compound; space group; case; method; phonon resistivity ρ_ph perpendicular to c at T = 300 K [μΩ·cm]; phonon-limited electrical resistivity ρ_c at 300 K [μΩ·cm]; electron-phonon coupling parameter; 300 K electron mean free path [nm]; observed
CuPd; No. 156; lattice fixed to that of RhPd; r²SCAN; 4.642; 5.851; 0.174; 19.67; unstrained CuPd (Pm-3m): resistivity 5.48 μΩ cm (polycrystal, 295 K, resistometry)
AgIn2; P4/mmm; -; r²SCAN; 10.42; 11.81; 0.491; 11.20; -
ScTiSnN; No. 186; -; r²SCAN; 15.41; 51.66; 0.372; 6.818; -
HfCuAl; No. 129; -; r²SCAN; 22.04; 57.88; 0.419; 5.451; -